Computed values

At the r²SCAN level, Gd2B3C2 (Cmmm) shows a mean Bader charge (Gd) of 1.61 e, a mean Bader charge (B) of 0.68 e and a mean Bader charge (C) of -2.63 e. At the r²SCAN level, GaInMgO4 (Imma) shows a volume of 11.3 Å³ per atom. According to rev-vdW-DF2, Br (I4/mmm) has a volume of 28.8 Å³ per atom. Measurements on Br (Cmce) find a volume of 32.57 Å³/atom (123 K, diffraction). At the r²SCAN level, the F_{i} defect in MoHfC2 (R3m) shows a volume that one added F atom takes up of 13.9 Å³ and a change of the cell's net moment with one F atom added of 0.00 μB.